compound & space group & case & functional & result & observed \\
\hline
Mo4 S5 Se3 & Pm & (001) in-plane biaxial strain of -1.6% & PBE+D3(BJ) & cell parameter a 5.439 angstrom; cell length b 3.145 angstrom; c lattice constant 12.48 angstrom; ρ_calc 6.075 g/cm3; average distance from each atom to its closest neighbor 2.420 angstrom; minimum first-shell distance around S 2.384 angstrom & - \\
C54 titanium disilicide & - & - & DFT-PBEsol & cell parameter a 4.762 angstrom; cell length b 8.182 angstrom; c lattice constant 8.496 angstrom; ρ_calc 4.175 g/cm3; average distance from each atom to its closest neighbor 2.523 angstrom; minimum first-shell distance around Ti 2.535 angstrom & a = 4.8, b = 8.27, c = 8.55 Å (quoted from Rosenkranz and Frommeyer, on the paper's own axes), density 4.1 g/cm³ \\